Computed values

[r2SCAN+rVV10] PF₅ (phosphorus(V) fluoride) in #194: hull distance = 0.0 meV/atom, energy of cohesion = 4.16 eV per atom, mass per unit volume = 2.80 g cm⁻³
[DFT-r2SCAN] Mg₂Pd₂Sn in #127: modulus of rigidity (G) = 32.2 GPa, tensile modulus = 86.5 GPa, transverse contraction ratio = 0.34, mass per unit volume = 7.06 g cm⁻³, B = 87.4 GPa, universal anisotropy index A^U = 1.3
[PBEsol ΔSCF, scaled to measurement] SrYF5 in C2/c: estimated energy of the first Ce³⁺ 4f–5d absorption band = 3.83 eV
[DFT-r2SCAN] NaBiPd2F8 in I422: energy spacing of the two uppermost valence bands = 0.00 eV
[HISS] N₆Ti₄VZr in #146: D(E) averaged from about 0.4 eV below to about 0.4 eV above EF = 0.268 states/eV per atom
[DFT-r2SCAN] Ca2TiO4 in Pnma, at 600 K: third- to second-order force ratio F3/F2 in percent at classical thermal displacements = 22, percent of heat-carrying phonon scattering due to four-phonon processes = 8, coherence contribution to lattice thermal conductivity in percent = 17
[r2SCAN+rVV10] KNaPb2Cl6 in R3: enthalpy of formation = -1.72 eV per atom
[DFT-r2SCAN] Ag₂Au₂Ga₃ in #12: elastic stiffness constant C11 = 151 GPa, elastic stiffness constant C12 = 72.2 GPa, elastic stiffness constant C13 = 67.6 GPa, elastic stiffness constant C22 = 127 GPa, elastic stiffness constant C23 = 82.3 GPa, elastic stiffness constant C33 = 96.0 GPa
[DFT-r2SCAN] α-quartz SiO2 in P3221, Zr on Si's site next to a vacancy of Si (remark: a lower state of Zr_Si–v_Si(+1) may be missing; Zr_Si–v_Si can rearrange into a lower defect): (+1/0) charge transition level above the VBM = 0.30 eV
[sX-LDA] La₂Mg₅Y in #12, Zr_Y defect, 1 out of 4: D(E) averaged from about 0.4 eV below to about 0.4 eV above EF = 0.764 states/eV per atom
[DFT-r2SCAN] ordered In₀.₇₅Al₀.₂₅P in #215 (remark: signs depend on the cell's orientation): d14 = 0.3 pC/N
[r2SCAN with HSE06 band edges] Ga3AlP4 in I-42m, Mg on Al's site: (0/−1) charge transition level above the VBM = 0.07 eV, (0/−1) charge transition level below the CBM = 2.22 eV
[DFT-PBEsol] C₂TiV₂ in #166: enthalpy of formation = -0.70 eV per atom
[SOGGA] Ir₂NiPd in #166, (112̄0) facet, film thickness 5.4 Å: D(E) averaged from about 0.2 eV below to about 0.2 eV above EF = 1.848 states/eV per atom
[G0W0 from r2SCAN] C₈H₈BNF₂ in #4: computed smallest vertical QP gap minus fundamental QP gap (G₀W₀ without e–h interaction) = 0.07 eV
[DFT-r2SCAN] RhIrZn6 in Pmm2: bulk modulus K = 150 GPa